Compound, Symmetry, Case, Theory, Result, experiment
chalcopyrite copper gallium ditelluride (CuGaTe2), I-42d, -, PBEsol, heat capacity at constant pressure at 300 K 96.48 J/(mol K); entropy at 298.15 K 161.04 J/(mol K), -
fcc Ca, Fm-3m, at 1.5 GPa, PET-OMAD-S (machine-learned potential), mean linear thermal expansion coefficient at 300 K 17.51 10⁻⁶/K; mean Grüneisen parameter at 300 K 1.067; heat capacity at constant pressure at 300 K 24.58 J/(mol K); entropy at 298.15 K 39.75 J/(mol K), "Ca (Fm-3m) at ambient pressure: linear thermal expansion coefficient = 22.3 10⁻⁶/K (298 K, CRC Handbook value), Grüneisen parameter = 1.1, standard entropy = 41.59 J/(mol K) (single crystal, 298 K); Ca (α, Fm-3m) at ambient pressure: heat capacity = 6.26 cal/(mol K) (298.15 K)"
rock-salt columbium carbide (NbC), -, -, "PBEsol, quasi-harmonic to first order, at constant pressure", heat capacity at constant pressure at 300 K by PBEsol 37.8 J/(mol K), heat capacity = 36.8 J/(mol K) (298 K)
chromium diphosphide (CrP2), Cmc2_1, -, "PBEsol, quasi-harmonic to first order, at constant pressure, with the electrons' part, if any", heat capacity at constant pressure at 300 K by PBEsol 61.5 J/(mol K), -